Calculated properties

HSE06 hybrid DFT run on ordered Cs0.2Rb0.8F (space group C2/m) finished: shortest distance between two atoms = 2.801 Å
rVV10 run on Al2Ca3Si3O12 (space group Ia-3d) finished: volume = 10.7 Å³/atom [measured: volume = 10.40 Å³/atom (diffraction)]
PET-MAD-S 1.6 (machine-learned potential) run on Ca3SiF2 (space group Cmcm) finished: bulk modulus = 46 GPa
r2SCAN meta-GGA run on BiIn2Au3 (space group Cmcm) finished: quadrupole coupling size (Bi) = 159 MHz, highest NQR line (Bi) = 26.4 MHz
r2SCAN meta-GGA run on ZrTiCo2 (space group P4/mmm) finished: unscreened plasma energy of free electrons = 4.57 eV, least unscreened plasma energy over polarisations = 4.17 eV, lowest plasmon = 15.27 eV, sunlight absorbed by an opaque piece = 47 %, daylight through a 10 nm film = 22 %, width of hyperbolic range = 0.00 eV
GLLB-SC run on 1T-PtS2, biaxially strained by +3% in the (10-10) plane, cell otherwise fixed finished: electron effective mass = 0.34 m_e
r2SCAN meta-GGA run on Sc4In2O (space group I4/mmm) finished: plasmonic quality −ε1/ε2 at 633 nm = 0.11, sunlight absorbed by an opaque piece = 47 %, daylight through a 10 nm film = 34 %, width of hyperbolic range = 0.00 eV, mean interband ε2 from 800 to 2500 nm = 32
r2SCAN+rVV10 run on rock-salt NiO(100) grown on cubic MgAl2O4(100) finished: work of separation = 0.435 J/m², shortest distance across = 1.86 Å, interface dipole = -0.492 eV
r2SCAN+DMFT at 600 K with a fixed double counting run on Mn5Ge (space group Cmmm) finished: magnetic ions' share of the states at the poorer edge of the gap by DMFT, taken as 0 if there is no gap or a wide band sets it = 0.00 %, mean lasting moment of the Mn atoms by DMFT = 2.76 μB
r2SCAN meta-GGA run on Sn4Pt3NiCa2 (space group P-4m2) finished: formation energy = -0.69 eV/atom
r2SCAN meta-GGA run on InAg5Sr (space group I-4m2) finished: absorption of a small sphere in water (400 to 700 nm) = 28 μm²/μm³, absorption of a small sphere in water (700 to 1350 nm) = 2.9 μm²/μm³
r2SCAN meta-GGA run on CuTi2Si4 (space group Cmcm) finished: field gradient Vzz (Cu) = 1.29 ×10²¹ V/m², field gradient's asymmetry (Cu) = 0.06, quadrupole coupling size (Cu) = 6.87 MHz, highest NQR line (Cu) = 3.44 MHz
r2SCAN meta-GGA run on PtCo5 (space group P-62m) finished: density = 11.74 g/cm³, cohesive energy = 4.89 eV/atom, states at Fermi level = 0.81 per eV per atom
r2SCAN+rVV10 run on Ca3Te2S (space group P-3m1) finished: rms displacement at 298 K (Ca, c) = 0.102 Å, rms displacement at 298 K (Ca, perpendicular to c) = 0.102 Å, rms displacement at 298 K (Te, c) = 0.094 Å, rms displacement at 298 K (Te, perpendicular to c) = 0.095 Å, rms displacement at 298 K (S, c) = 0.096 Å, rms displacement at 298 K (S, perpendicular to c) = 0.096 Å
vdW-DF-cx run on Cu5NiPt4 (space group P4/mmm) finished: magnetic moment = 0.04 μB/atom
r2SCAN with the coupling to phonons run on Zr6ON (space group P-31c) finished: Sommerfeld coefficient γ in r2SCAN = 11.52 mJ/(mol K²)
r2SCAN meta-GGA run on Mg2NH (space group I41/amd) finished: quadrupole coupling size (N) = 0.208 MHz, highest NQR line (N) = 0.156 MHz, field gradient Vzz (H) = -0.32 ×10²¹ V/m², field gradient's asymmetry (H) = 0.00, quadrupole coupling size (H) = 0.022 MHz, highest NQR line (H) = 0.017 MHz
DFT (PBEsol) run on Cd2OS (space group Cmc21), (110)-oriented surface, 10.5-Å-thick slab (remark: doubtful: the cells may differ in a second way, such as a distortion that only some of them made, so their differences needn't come from the stated change) finished: surface electron affinity = 5.03 eV
HSE06 + SOC run on NbO2 (space group I41/a), conduction-band electrons finished: Seebeck coefficient at 900 K (doping 1e+18 per cm³) = -705 μV/K, Seebeck coefficient at 900 K (doping 1e+19 per cm³) = -526 μV/K, Seebeck coefficient at 900 K (doping 1e+20 per cm³) = -330 μV/K, Seebeck coefficient at 900 K (doping 1e+21 per cm³) = -155 μV/K
r2SCAN meta-GGA run on Ir2NbMg2 (space group Cmmm) finished: mean interband ε2 from 800 to 2500 nm = 25
HSE06 hybrid DFT run on Ba3CrSb2O9 (space group P-3m1) finished: calculated band gap = 0.00 eV
r2SCAN+rVV10 run on CrSbTe4 (space group C2/m) finished: bulk modulus = 40 GPa
r2SCAN, against HSE06's band edges run on ordered Mg2.5Zn0.5N2 (space group Pmmn), interstitial Cu finished: defect's deepest level, from the nearer band edge = 0.49 eV
HSE06 hybrid DFT run on HfSi (space group P63/mmc) (remark: doubtful: it includes the strain energy of another functional's geometry) finished: formation energy = -0.19 eV/atom [measured: HfSi (Pnma): formation enthalpy = -34 kcal/mol, or -0.737 eV/atom (298 K, listed as formation energy)]
DFT (PBEsol) run on BiO2 (space group C2/c), -0.8% strain applied along the [100] axis finished: lowest optical phonon at the zone centre (negative if imaginary) = 52.54 cm⁻¹
DFT (PBEsol) run on Ba3Pb2SnS6 (space group C2) finished: static dielectric constant = 61.9
G0W0+BSE run on HgCaBr2 (space group R-3m) finished: binding energy of the lowest direct exciton = 0.922 eV, refractive index at 589 nm with excitons = 1.878
HSE06 + SOC run on Sr2Sn (space group Pnma) finished: undoped conductivity over relaxation time (a, 300 K) = 2.8e-05 ×10¹⁸ per Ω m s, undoped conductivity over relaxation time (a, 600 K) = 0.019 ×10¹⁸ per Ω m s, undoped conductivity over relaxation time (a, 900 K) = 0.21 ×10¹⁸ per Ω m s, undoped conductivity over relaxation time (b, 300 K) = 3.2e-05 ×10¹⁸ per Ω m s, undoped conductivity over relaxation time (b, 600 K) = 0.023 ×10¹⁸ per Ω m s, undoped conductivity over relaxation time (b, 900 K) = 0.26 ×10¹⁸ per Ω m s
r2SCAN shifted to the HSE06 gap run on FePSe (space group P21/c) finished: refractive index at 589 nm (at 43° from c) = 4.45, refractive index at 589 nm (at 20° from a) = 4.59, refractive index at 589 nm (along b) = 5.05
HSE06 + SOC run on ordered MgHf0.5Ti0.5N2 (space group P2/m), mobile holes (h⁺) finished: highest power factor over relaxation time (with a coefficient of at least 100 microvolt per K, 300 K) = 8.0 ×10¹⁰ W/(m K² s)
DFT (PBEsol) run on Hg3STe2 (space group C2) finished: electron effective mass = 0.33 m_e
r2SCAN meta-GGA run on TaMnO4 (space group Cmmm) finished: largest atomic moment = 3.29 μB, magnetisation = 0.00 T, lead of parallel spins over the best other order = -63 meV per magnetic atom